Simulation summary

When As2 Cs8 Te1 (Immm) is calculated with r²SCAN+rVV10 shifted to the HSE06 gap, the calculated absorption onset relative to the band gap is 0.52 eV, the threshold energy for direct absorption of 10 per micrometer is 1.98 eV, the coefficient of direct absorption for 589 nm light is 13 per μm and the η$_{max}$ of an ideal 0.5 μm thick solar cell (direct transitions only) is 19.4 %.

When Be1 Mn1 Se2 (I$\bar{4}$2d) is calculated with r2SCAN, the antiferromagnetic ordering temperature is 222 K, the magnetic transition temperature from mean-field theory (MFT) is 353 K, the paramagnetic Curie temperature θ$_{p}$ is -371 K, the magnon bandwidth is 39 meV, the max. magnon speed is 16 km/s and the spin-wave velocity along the slowest direction is 11 km/s.

When F11 Ni6 O1 (Cm) is calculated with r²SCAN+U, the effective electron mass in the b direction is 16 m0.

When Cu1 Ga2 N4 V1 (P$\bar{3}$m1) is calculated with r2SCAN, the ΔH$_{f}$ is -0.41 eV atom⁻¹.

When SrCr2O4 (P21/m) is calculated with r²SCAN+U, the K/μ is 1.94, the longitudinal wave velocity is 7.06 km/s, the speed of sound (transverse waves) is 3.90 km/s, the mean sound velocity v$_{m}$ is 4.35 km/s, the Debye temperature θ$_{D}$ is 565 K and the lower limit of lattice thermal conductivity is 1.6 W/m·K.

When Hg1 Te3 Zn2 (Cc) is calculated with HSE06 + SOC, the thermoelectric power of the undoped crystal at 600 K is -630 uV/K and the thermoelectric power of the undoped crystal at 900 K is -404 uV/K.

When Ag1 B4 F1 O6 (C2) is calculated with r2SCAN, the single-crystal elastic constant C46 is 1.6 GPa.

We ran r2SCAN on Ba4PuRu3O12 (R-3m) and found that its modulus of the Pu atomic spin moment with SO coupling is 3.11 μB and its total spin moment (SOC included) is 0.16 μB per formula unit.

We ran LDA on Al2 Fe1 Rh3 (P4/mmm) (-2.4% equibiaxial strain in (001)) and found that its net spin moment is 0.63 μB/atom.

When 1T-Sc$_{2}$CCl$_{2}$ (P$\bar{3}$m1) is calculated with r²SCAN+rVV10, the atomic volume is 18.0 A^3/atom.

We ran rigid-ion Morse (force field) on Ba2Sn3O8 (C2/m) (+0.75% biaxial strain in the (001) plane) and found that its min. optical phonon freq. at Γ (imag. as negative) is 82.18 cm⁻¹.

We ran r²SCAN+rVV10 on NaNbS2 (P63/mmc) and found that its atomic volume is 17.6 A^3/atom. In the lab, it shows a volume of 17.81 Å³/atom (diffraction).

When Fe3 Ga1 V1 (Cmcm) is calculated with r2SCAN, the slope of ln(magnetic moment) vs. ln(volume) is 1.24 and the inverse volume compressibility is 147 GPa.

We ran PBEsol+DMFT on H6 Rb3 Rh1 (Fm$\bar{3}$m) (pressurized to 6 GPa) and found that its largest lasting magnetic moment of any d shell in the paramagnetic regime is 0.000 μB and its largest instantaneous d-shell magnetic moment is 1.042 μB.

We ran r²SCAN+U on Mg1 Mn1 Na2 O4 (P2/m) and found that its single-crystal elastic constant C11 is 273 GPa, its single-crystal elastic constant C12 is 61.2 GPa, its single-crystal elastic constant C13 is 49.5 GPa, its single-crystal elastic constant C22 is 297 GPa, its single-crystal elastic constant C23 is 49.4 GPa and its single-crystal elastic constant C33 is 227 GPa.

When Cr3 Ga1 Te8 Zn2 (R$\bar{3}$m) (evaluated at temperature T = 600 K) is calculated with r²SCAN+rVV10, the lattice thermal conductivity along the a axis within a single 100 nm grain is 1.6 W/m·K, the lattice thermal conductivity κ$_{L}$ of an individual 100 nm crystallite along the b axis is 1.6 W/m·K and the intragranular κ$_{lat}$ along the c axis (grain size 100 nm) is 1.4 W/m·K.

We ran r2SCAN on Cu1 Mg3 Pt4 (P4/mmm) and found that its shortest Mg–Pt bond length is 2.69 Å and its shortest Pt–Cu bond length is 2.69 Å.

We ran PET-MAD-S 1.6 (machine-learned potential) on Au2 Lu1 O6 Sc1 (P2/m) ((100)-plane biaxial strain: +4.5%, cell clamped out of plane) (remark: without LO-TO splitting) and found that its top zone-centre optical mode is 685 cm⁻¹.

When Cu2 Ge1 S4 Zn1 (Ama2) is calculated with PBEsol, the median photon energy of the optical transitions is 3.761 eV.

We ran r²SCAN+rVV10 shifted to the HSE06 gap on La1 Sb3 Te6 (P2$_{1}$/m) and found that its zero-frequency electronic refractive index is 4.17, its ε$_{∞}$ is 17.4, its 589 nm refractive index is 4.99, its long-wavelength Δn is 0.143, its refractive-index anisotropy at 589 nm is 0.328 and its threshold energy for direct absorption of 1 per micrometer is 1.06 eV.

We ran r2SCAN on the point defect $\mathrm{C_{O}}$ in glassy Ti$_{33.33}$O$_{66.67}$ (at.%) (site-averaged, E$_{F}$ at VBM, referenced to graphite and molecular O$_{2}$) (remark: the same calculation in HSE06 failed its lab check; a learned potential made the glass) and found that its formation energy of the defect with charge +2 is 1.72 eV, its formation energy of the defect with charge +1 is 4.25 eV, its formation energy of the defect with charge 0 is 6.64 eV, its formation energy of the defect with charge -1 is 9.69 eV and its formation energy of the defect with charge -2 is 12.02 eV.

We ran r²SCAN+rVV10 on I-42d ZnGeAs2(110) on I-42d ZnSiAs2(110) and found that its interfacial separation energy per unit area is 1.77 J m-2, its shortest interatomic distance across the interface is 2.36 Å and its interface dipole potential step is 0.00 eV.

We ran r2SCAN on La2 Ni1 Pt4 Si3 (P$\bar{4}$m2) and found that its shortest Pt–Si bond length is 2.40 Å, its shortest Ni–Pt bond length is 2.49 Å and its shortest La–Ni bond length is 3.19 Å.

We ran AM05 on Ge1 O2 (I4$_{1}$/amd) and found that its min. optical phonon freq. at Γ (imag. as negative) is 190.6 cm⁻¹.

We ran r²SCAN+rVV10 on F5 Ge1 Se2 (C2/m) and found that its shear modulus G is 16.4 GPa, its modulus of elasticity in tension is 42.1 GPa, its Poisson ratio (ν) is 0.29, its calculated density is 4.24 g cm⁻³, its inverse volume compressibility is 22.9 GPa and its Ranganathan–Ostoja-Starzewski anisotropy index is 16.

We ran r2SCAN on Ir6 Mg1 Ta5 (Immm) and found that its N(E$_{F}$) with SOC is 0.30 per eV per atom and its E$_{coh}$ (SOC) is 7.12 eV atom⁻¹.

When Cs2PbTeSe (P21/m) is calculated with r²SCAN+rVV10, the energy offset between the first and second valence bands is 0.16 eV.

When Ba1 Cr1 F6 Na1 (P312) is calculated with r²SCAN + SOC, the orbital magnetic moment of chromium with spins along c is -0.027 μB and the orbital moment μ$_{L}$ of Cr with magnetisation parallel to [1 $\bar{1}$ 0] is -0.027 μB.

When the point defect $\mathrm{V_{Ir}}$ in Ir3 Si5 (P2$_{1}$/c) (Wyck. 4e, frac. coords 0.05 0.25 0.26, defect's lowest-energy growth limit) is calculated with r²SCAN with HSE06 band edges (remark: further charges may be stable), the E$_{form}$ at the VBM (q = 0) is 2.68 eV, the E$_{form}$ at the VBM (q = -1) is 2.69 eV, the E$_{form}$ at the VBM (q = -2) is 4.09 eV and the E$_{form}$ at the VBM (q = -3) is 5.10 eV.

When La2Pd6AuB (C2/m) is calculated with r2SCAN, the single-crystal elastic constant C11 is 168 GPa, the single-crystal elastic constant C12 is 81.1 GPa, the single-crystal elastic constant C13 is 75.5 GPa, the single-crystal elastic constant C22 is 177 GPa, the single-crystal elastic constant C23 is 91.2 GPa and the single-crystal elastic constant C33 is 136 GPa.

When As1 Be1 Li1 (P4/nmm) is calculated with HSE06 + SOC, the S$_{undoped}$(900 K) with DOS scattering is -458 uV/K.

We ran r²SCAN+rVV10 on Co1 Te1 (P4/nmm) and found that its atomic volume is 22.1 A^3/atom.